## SnGe<sub>2</sub>O<sub>6</sub> (No. 60)
r²SCAN results
density: 6.66 g cm⁻³
E<sub>hull</sub> (compound itself excluded from the hull): 38 meV/atom
cohesive energy E<sub>c</sub>: 4.92 eV per atom

## HfNbMn2 (P4/mmm)
r²SCAN results
worst-axis ρ<sub>0λ</sub>: 33.5 ×10⁻¹⁶ Ω m²

## Ge2SeI2 (R-3m)
r2SCAN+rVV10 results
energy above the ground-state hull: 46 meV/atom
cohesive energy E<sub>c</sub>: 2.98 eV per atom
density: 5.37 g cm⁻³
E<sub>form</sub> (SOC): -0.227 eV per atom

## Sc<sub>5</sub>Zn<sub>2</sub>Sb (No. 140)
r²SCAN results
Sc 3d partial density of states at the Fermi level per eV per Sc atom: 0.94
Zn 3d partial density of states at the Fermi level per eV per Zn atom: 0.025
Sb 5s partial density of states at the Fermi level per eV per Sb atom: 0.007
Sb 5p partial density of states at the Fermi level per eV per Sb atom: 0.039

## MgLaLuO<sub>4</sub> (No. 39), external pressure of 6 GPa
SCAN results
electron effective mass: 1.15 m_e

## YbAm<sub>2</sub>NbO<sub>6</sub> (No. 14)
r²SCAN results
Yb 5d orbital occupancy per atom: 1.0
occupied Yb 5d band center relative to the valence band maximum: -5.51 eV
Yb 4f orbital occupancy per atom: 13.4
occupied Yb 4f band center relative to the valence band maximum: -1.13 eV
Am 6d orbital occupancy per atom: 1.0
occupied Am 6d band center relative to the valence band maximum: -5.42 eV

## thallium copper carbonate (No. 14)
r²SCAN results
effective hole mass parallel to b: 2.2 m_e
hole effective mass at 2 degrees from the crystallographic c direction: 3.2 m_e

## Sr<sub>3</sub>TiO<sub>5</sub> (No. 140), gap: own, wavelength: 589, thickness: 500
r²SCAN results
theoretical energy of the absorption threshold above the fundamental gap: 0.34 eV
theoretical Kane energy parameter of the lowest vertical band-to-band transition: 0.00 eV
refractive index at 589 nm: 2.027
optical birefringence at 589 nm: 0.052

## RbLuHgS<sub>3</sub> (No. 63)
r2SCAN+rVV10 shifted to the HSE06 gap results
long-wavelength refractive index: 2.29
optical permittivity ε<sub>opt</sub>: 5.26
refractive index at 589 nm: 2.41
zero-frequency electronic birefringence Δn(0): 0.231
optical birefringence at 589 nm: 0.283
Abbe's number: 13

## zirconium disulphide (No. 166), atomically thin sheet, 5 monolayers
rVV10 results
cleavage energy: 0.37 J/m^2

## HfPdAu (No. 107)
r²SCAN results
Pd quadrupolar coupling magnitude: 95.3 MHz
highest pure quadrupole resonance frequency of palladium: 28.6 MHz

## MnTe2 (R-3m)
r2SCAN+rVV10 results
real part of the relative permittivity at 633 nm: 1.5
imaginary part of the dielectric function at 633 nm: 13

## copper monoxide (No. 2)
r2SCAN+U+rVV10 results
density: 6.47 g cm⁻³
E<sub>hull</sub> (compound itself excluded from the hull): 19 meV/atom
expt.: CuO (monoclinic, C2/c): density 6.45 g/cm³ (293 K)

## raspite (lead tungsten oxide)
r²SCAN results
energy above the ground-state hull: 0.0 meV/atom
cohesive energy E<sub>c</sub>: 5.77 eV per atom
density: 8.31 g cm⁻³
E<sub>form</sub> (SOC): -2.013 eV per atom
expt.: density 8.46 g/cm³ (raspite, monoclinic, 298 K); PbWO4 (I41/a): formation enthalpy -1121 kJ/mol (298 K, Kubaschewski's thermochemical tables)

## Ti<sub>4</sub>CN<sub>3</sub> (No. 221)
r²SCAN results
remark: metallic, and in good metals electrons carry most of the heat
electron thermal conductivity k<sub>e</sub> at room temperature (WF law): 43 W/mK
K/μ: 1.38
P-wave velocity V<sub>P</sub>: 10.4 km s⁻¹
shear wave velocity: 6.31 km s⁻¹
average acoustic velocity: 6.97 km s⁻¹
Debye temperature: 976 K
κ<sub>L</sub>,min: 2.8 W/mK

## UHfTe<sub>4</sub> (No. 10)
r2SCAN+rVV10 results
magnitude of the spin contribution to the uranium magnetic moment in the presence of SOC: 2.04 Bohr magnetons

## WAl12 (Im-3), neutral W vacancy, W-rich
r²SCAN results
unrelaxed defect formation energy: 2.19 eV
change in total magnetic moment: 0.0 Bohr magnetons

## CoNi<sub>2</sub> (No. 11)
r²SCAN results
μ_Co: 1.99 Bohr magnetons

## pyrite-type MgSe<sub>2</sub>, I<sub>Se</sub>
r2SCAN with HSE06 band edges results
ZPL position for hole capture by a center of charge -1: 1.66 eV
reorganization energy for hole capture by the q = -1 defect: 0.52 eV
mean energy of the phonons coupled to hole capture by a centre of charge -1: 21 meV
S (Huang–Rhys, lower bound) for h⁺ capture at q = -1: 24.3
classical energy barrier for hole capture by multiphonon emission at charge -1: 0.63 eV
luminescence peak if a centre of charge -1 captures a hole radiatively: 1.14 eV

## Ba3TiO5 (I4/mcm)
r²SCAN results
electron effective mass: 1.50 m_e

## Na<sub>2</sub>SrAg<sub>2</sub>Sb<sub>2</sub> (No. 166)
r2SCAN+rVV10 results
principal component of the electric field gradient at the sodium site: -0.23 ×10²¹ V/m²
EFG asymmetry parameter η at the Na site: 0.00
Na quadrupolar coupling magnitude: 0.586 MHz
highest pure quadrupole resonance frequency of sodium: 0.293 MHz
principal component of the electric field gradient at the strontium site: 0.51 ×10²¹ V/m²
EFG asymmetry parameter η at the Sr site: 0.00

## W<sub>2</sub>MnB<sub>2</sub> (No. 71)
r²SCAN results
W 5d partial density of states at the Fermi level per eV per W atom: 0.54
Mn 3d partial density of states at the Fermi level per eV per Mn atom: 0.94
B 2p partial density of states at the Fermi level per eV per B atom: 0.091

## F-43m ZnSe(100) on Fdd2 Sr3P4(110)
r2SCAN+rVV10 results
work of separation W<sub>sep</sub>: 0.869 J/m^2
shortest interatomic distance across the interface: 2.35 Å
interface dipole: 1.85 eV

## Y<sub>4</sub>AsTe<sub>3</sub> (No. 65)
PBEsol results
electronic density of states near the Fermi level (within about 0.4 eV): 0.441 states/eV per atom